Computed values

| Compound | Space group | Case | Theory | Result | measured |
|---|---|---|---|---|---|
| Fe-Ir-Pt compound Fe2IrPt5 | Pbam | - | r²SCAN | principal EFG component Vzz at the Fe site -0.39 ×10²¹ V/m² | - |
| rhombohedral tricalcium silicate | - | - | r²SCAN | V/N 14 Å³/atom | volume 13.10 Å³/atom (diffraction) |
| Mo3Mn8Ru | P3m1 | - | r²SCAN | d(log moment)/d(log volume) 2.40; bulk modulus 116 GPa | - |
| Mg-Pd-Al compound Mg2Pd3Al | P-3m1 | - | r²SCAN | Pd 4d contribution to N(EF) in states per eV per Pd atom 0.23; Al 3p contribution to N(EF) in states per eV per Al atom 0.60 | - |
| Ge3Si4C3 | R3m | - | TM | near-Fermi-level density of states (DOS, window half-width ≈ 0.2 eV) 0.153 states/eV per atom | - |
| CrTi5(PO4)6 | P1 | - | r2SCAN+U | mh* at 2° from [111] 5.7 m0; mh* at 18° from [1−10] 28 m0; mh* at 12° from [01−1] 36 m0 | - |
| I-42d copper gallium sulfide (110) on Pm-3m lanthanum aluminate (110) | - | - | r2SCAN+rVV10 | ideal work of separation 1.35 J/m²; minimum distance across the interface d_min 1.89 Å; interfacial dipole 1.40 eV | - |
| Amm2 barium titanate (100) with a P-3m1 lanthanum oxide (0001) overlayer | - | - | r2SCAN+rVV10 with HSE06 band edges | band offset VBM(La2O3) − VBM(BaTiO3) -0.248 eV; band offset CBM(La2O3) − CBM(BaTiO3) 1.51 eV | - |
| cubic antiperovskite Ca3PN | - | - | AMSET without the carriers' screening of phonons (r2SCAN's bands fitted to HSE06's, with spin-orbit coupling) | relative contribution of polar optical phonons to hole scattering in the pure crystal at 600 K 99 %; thermoelectric power factor (PF) anisotropy ratio, best/worst axis, with hole doping optimized for the best axis (AMSET, T = 600 K) 1.0; peak thermoelectric power factor (PF) for holes along the most favorable axis calculated with AMSET at 600 K 6.6 μW/(cm K²); AMSET electrical conductivity at 600 K for a hole concentration of 10¹⁹ cm⁻³ 24 S/cm; μh (p = 10¹⁹ cm⁻³, 600 K, AMSET) 15 cm²/Vs | - |
| BaSrZn2Sn2 | P-3m1 | - | vdW-DF3-opt2 | V/N 29 Å³/atom | - |
| Ba2MnZrSe5 (barium manganese zirconium selenide) | Cmc21 | - | r2SCAN+rVV10 | E(VB) − E(VB−1) in the spin channel of the valence-band maximum 0.00 eV | - |
| V-Re-Os-Al compound V3Re2Os2Al | I4/mmm | (100)-oriented surface | r²SCAN | specific surface energy 3.2 J/m² | - |
| RbTe3 | C2/m | - | r2SCAN+rVV10 | shortest Te–Te distance 2.83 Å; shortest Rb–Te bond length 3.77 Å | - |
| Ba2SrGe2 | Immm | - | r²SCAN | principal EFG component Vzz at the Ba site -3.83 ×10²¹ V/m²; EFG asymmetry parameter η at the Ba site 0.35; Ba NQCC (absolute value) 21.8 MHz; Ba NQR frequency ν_NQR (highest line) 11.1 MHz; principal EFG component Vzz at the Sr site 16.1 ×10²¹ V/m²; EFG asymmetry parameter η at the Sr site 0.18 | - |
| Ag-In-Bi compound Ag6InBi | Pmm2 | - | r²SCAN | C_abs/V of a small sphere in water (400–700 nm) 16 μm²/μm³; C_abs/V of a small sphere in water (700–1350 nm) 3.4 μm²/μm³ | - |
| Cd2SnSiAs4 | I-4 | - | r2SCAN+rVV10 | modulus of elasticity in shear 29 GPa; Young's modulus (Y) 76 GPa | - |